Within r2SCAN+rVV10, Hg$_3$SiS$_2$F$_6$ (P-3m1) is found to have a calculated direct band gap of 3.66 eV and a calculated band gap including spin-orbit coupling of 3.38 eV.
Within HSE, C18H28F6O6Zn (P-1) is found to have a calculated direct band gap of 4.37 eV and a calculated band gap including spin-orbit coupling of 4.37 eV.
hexagonal InN was studied in HSE, where its calculated direct band gap equals 0.71 eV and its calculated band gap including spin-orbit coupling equals 0.71 eV. In experiments on it, the band gap is 0.7 eV (photoluminescence) and the band gap is 0.68 eV (300 K, direct).
Within HSE, ZnAl$_2$Te$_4$ (P-42m) is found to have a calculated direct band gap of 2.27 eV, a calculated band gap including spin-orbit coupling of 2.00 eV and a calculated min. direct gap (incl. SOC) of 2.00 eV.
Within HSE, Cs$_2$VBr$_4$F$_2$ (C2/m) is found to have a calculated direct band gap of 2.43 eV.
Nb$_2$RhIrGe$_2$ (Pm) was studied in r²SCAN, where its calculated direct band gap equals 0.87 eV and its calculated band gap including spin-orbit coupling equals 0.80 eV.
FeCrTe$_5$ (Pnnm) was studied in r2SCAN+rVV10, where its calculated direct band gap equals 0.50 eV.
AgBeAsO4 (I-4) was studied in HSE, where its calculated direct band gap equals 4.18 eV and its calculated band gap including spin-orbit coupling equals 3.49 eV.
Within HSE, Rb$_6$AtCl$_5$ (C2/m) is found to have a calculated direct band gap of 4.97 eV, a calculated band gap including spin-orbit coupling of 4.26 eV and a calculated min. direct gap (incl. SOC) of 4.26 eV.
RbCuBr$_2$F (P2$_1$/m) was studied in HSE, where its calculated direct band gap equals 2.27 eV.
orthorhombic LaScO$_3$ was studied in HSE, where its calculated direct band gap equals 5.87 eV, its calculated band gap including spin-orbit coupling equals 5.85 eV, its calculated density equals 5.81 g cm⁻³ and its formation energy with respect to competing phases equals -43 meV per atom. As measured, LaScO3 (Pnma) has a band gap of 6.0 eV (onset of optical conductivity) and a density of 5.786 g/cm³ (perovskite, from unit-cell volume).
Tl3Y2PuS6 (C2/m) was studied in HSE, where its calculated direct band gap equals 2.31 eV.